DFT results

tetragonal intermetallic CaZr4Zn5(1 1 0) surface [P4/mmm, #123], film thickness 4.7 Å; r2SCAN; work function φ: 3.7 eV
cubic intermetallic CrPdAu2 [Fm-3m, #225]; r2SCAN; magnetic moment: 0.0 μB/atom
monoclinic intermetallic Mg3PtIn [C2/m, #12]; r2SCAN; formation enthalpy: -0.5 eV per atom
tetragonal Ba2CuO2F2 [I4/mmm, #139]; r2SCAN; electron effective mass: 0.97 mₑ
cubic intermetallic SrPd4Sn12 [Im-3, #204]; r2SCAN; palladium 4d occupation number per atom: 9.3; occupied Pd 4d band center relative to the Fermi level: -3.60 eV; tin 5s occupation number per atom: 1.5; occupied Sn 5s band center relative to the Fermi level: -6.98 eV; tin 5p occupation number per atom: 2.5; occupied Sn 5p band center relative to the Fermi level: -2.70 eV
monoclinic BiTe2Se6 [C2/m, #12]; vdW-DF-cx; calculated density: 6.42 g/cc; signed distance to the hull of all other phases (positive above): 59 meV atom⁻¹; Fermi-level density of states: 0.47 per eV per atom
Ca3Mg4Si4 [Immm]; r2SCAN; B0: 55 GPa
cubic scandium silver sulfide Sc5AgS8 [F-43m, #216], +1% (111) biaxial strain, out-of-plane dimension fixed; SevenNet-l3i5 (machine-learned potential); E_strain: 2.177 meV atom⁻¹; mean biaxial stress (tension positive): 1.529 GPa
rhombohedral manganese vanadium gallium sulfide Mn2V3GaS8 [R-3m, #166]; HISS (remark: not the ground state); volume: 19 A^3/atom
Rb4InGe3Br12 [Im-3m]; r2SCAN+rVV10; mean Rb Bader volume: 31.8 Å^3; mean In Bader volume: 18.4 Å^3; mean Ge Bader volume: 16.6 Å^3; mean Br Bader volume: 38.8 Å^3
rhombohedral intermetallic CaAg4ZnIn2 [R-3m, #166]; r2SCAN; real dielectric function ε1(633 nm): -13; imaginary dielectric function ε2(633 nm): 17
tetragonal TaO(AsO4) [P4/n, #85]; r2SCAN; B0: 76 GPa
1T-palladium diselenide, applied [0001]–[1-100] shear of +1.5%; r2SCAN (remark: without LO-TO splitting); highest-frequency Γ mode without LO–TO splitting: 231 cm^-1; vs lab value: unstrained PdSe2 (orthorhombic puckered pentagonal layered, Pbca): highest zone-centre phonon = 271.5 cm⁻¹ (300 K, Raman)
orthorhombic intermetallic TiW [Amm2, #38]; PBEsol+SOC; ρ (I ∥ a) at 300 K: 52 uOhm cm; 300 K resistivity in the b direction: 25 uOhm cm; electrical resistivity along the c axis at 300 K: 42 uOhm cm
monoclinic francium radium niobium sulfide FrRaNbS4 [P2_1/m, #11]; r2SCAN+rVV10; volume: 33 A^3/atom
strontium magnesium zinc germanide SrMgZn2Ge2, (11-20)-oriented film, film thickness ~9 Å, plane indexed on the ordered lattice, In replacing the outermost Zn atoms; r2SCAN; work function φ: 3.9 eV
tetragonal intermetallic BaPdZnGa2 [I-4m2, #119]; r2SCAN; interband imaginary permittivity ε″ at 0.5 eV: 47; interband imaginary permittivity ε″ at 0.75 eV: 39; interband imaginary permittivity ε″ at 1 eV: 30; interband imaginary permittivity ε″ at 1.25 eV: 25; interband imaginary permittivity ε″ at 1.5 eV: 27; interband imaginary permittivity ε″ at 2 eV: 14
monoclinic C7H7NO5 [P2_1/c, #14]; r2SCAN+rVV10; calculated smallest direct gap: 3.71 eV
monoclinic Cd3Ga3Sb3SeS2 [Cm, #8]; BEEF-vdW; volume: 29 A^3/atom
monoclinic scandium gallium nitride ScGa7N8 [Cm, #8], C(N) defect, 2a site, fractional coordinates 0.69, 0, 0.0, growth limit where the defect forms most readily; r2SCAN with HSE06 band edges (remark: further charges may be stable); formation energy E_f of the defect with charge +2 for a Fermi level at the top of the valence band: 2.21 eV; formation energy E_f of the defect with charge 0 for a Fermi level at the top of the valence band: 2.39 eV; formation energy E_f of the defect with charge -1 for a Fermi level at the top of the valence band: 3.51 eV
monoclinic SrPd(PO4)2 [C2/c, #15], at T = 600 K; r2SCAN; phonon thermal conductivity along the a axis: 1.4 W/(m K); κph ∥ b: 2.5 W/(m K); c-axis lattice thermal conductivity: 1.7 W/(m K)
orthorhombic intermetallic CrMnZn [Imm2, #44]; r2SCAN; mean Cr Bader volume: 13.2 Å^3; mean Mn Bader volume: 13.9 Å^3; mean Zn Bader volume: 15.6 Å^3
tetragonal manganese cobalt germanide MnCoGe [P4/nmm, #129]; r2SCAN; volume-normalized absorption cross section of a small nanosphere in water (400–700 nm): 14 μm²/μm³; volume-normalized absorption cross section of a small nanosphere in water (700–1350 nm): 3.7 μm²/μm³
Li2CuSb [F-43m]; r2SCAN+SOC; depth of the split-off band below the valence-band maximum: 0.50 eV; valence-band spin-splitting energy: 1 meV; magnitude of the conduction-band spin splitting: 0.00 meV